First-principles data

Compound & Space group & Case & Theory & Remark & Result & experiment \\
\hline
Ca2SnO4 & Pbam & -1.5% biaxial strain in the (001) plane & HSE06 & - & volume per atom 12.8 Å³/atom & unstrained Ca2SnO4 (Pbam): volume 13.02 Å³/atom (diffraction) \\
BiYCaSrO6 & P-1 & - & r2SCAN & - & Sr-site V_zz -4.13 ×10²¹ V/m²; Sr quadrupolar asymmetry parameter η_Q 0.13; magnitude of C_Q(Sr) 30.4 MHz; highest Sr NQR frequency 5.07 MHz; Ca-site V_zz -3.50 ×10²¹ V/m²; Ca quadrupolar asymmetry parameter η_Q 0.23 & - \\
Pd3MnTi8 & P4/mmm & - & r2SCAN & - & ρλ along the worst axis 66.4 ×10⁻¹⁶ Ω m² & - \\
GaPtNb6 & I4/mmm & - & PET-MAD-S 1.6 (machine-learned potential) & - & single-crystal elastic constant C44 40.57 GPa; polycrystalline Poisson's ratio ν (Hill average) 0.364; polycrystalline longitudinal sound velocity 4.904 km/s; S-wave velocity of the polycrystalline material 2.268 km/s; Debye temperature Θ_D from the average sound velocity 293.7 K & - \\
SrCaZnN2 & I4mm & - & r2SCAN with spin–orbit coupling & The undoped crystal's own electrons and holes change the coefficient by 10 μV/K or more up to 10¹⁸ per cm³ at 900 K, and the second set's often at heavier doping and lower temperature too. Those values hang on the gap, and on giving electrons and holes the same relaxation time. r2SCAN usually makes a gap too narrow. HSE06 gives these bands a gap of 1.68 eV & Seebeck tensor component S_aa at 600 K without doping 148 uV/K; Seebeck tensor component S_aa at 900 K without doping 129 uV/K; thermopower S (undoped, c direction, 600 K) -1053 uV/K; thermopower S (undoped, c direction, 900 K) -833 uV/K & - \\
Bi2Se3 & P21/m & (101) surface, ending in Bi2Se3 over Bi2Se3 & r2SCAN+rVV10 & - & outward displacement of the outermost Bi atoms relative to the slab centre -0.14 Å & - \\
ZrMgN2 & R-3m & S_{N} center & HSE06 & further charges may be stable & (0/+) defect level above the top of the valence band 2.04 eV; (0/+) defect level below the bottom of the conduction band 0.00 eV & - \\
Cu2HgSiSe4(010) with a GaAs(111)B overlayer & - & - & r2SCAN+rVV10 & - & work of separation (WoS) 0.78 J m⁻²; minimum atom–atom distance between film and substrate 2.35 Å; interface dipole 0.23 eV & - \\
CaGa2Al6 & P4/mmm & - & r2SCAN & metallic, and in good metals electrons carry most of the heat & K/G 1.89; longitudinal speed of sound 6.08 km/s; transverse acoustic velocity 3.38 km/s; Debye velocity 3.77 km/s; T_Debye 428 K; κ_ph,min 1.0 W/mK & - \\
La5Ge3 & P63/mcm & - & r2SCAN & - & ρ 6.17 g cm⁻³ & - \\
(201) InPd2Er2 surface & P4/mbm & terminated by Pd over Er & r2SCAN & - & E_surf 1.17 J m⁻² & - \\
TlTi2Br6 & C2/m & - & r2SCAN with spin–orbit coupling & - & spin magnetization 0.12 T & - \\
Sr2Pt2Bi & C2/c & - & r2SCAN+rVV10 & - & volume-normalized absorption cross section of a small nanosphere in water (400–700 nm) 18 μm²/μm³; volume-normalized absorption cross section of a small nanosphere in water (700–1350 nm) 6.9 μm²/μm³ & - \\
La3Sr2Si7 & P-62m & - & r2SCAN & - & volume per atom 25.0 Å³/atom & - \\
Zn4AgTi3 & Pmmm & - & r2SCAN & - & net magnetic moment μ 0.00 μ_B/atom & - \\
W5Nb & P-1 & - & HISS+SOC & - & average DOS within approximately ±0.4 eV of the Fermi level 0.236 states/eV per atom & - \\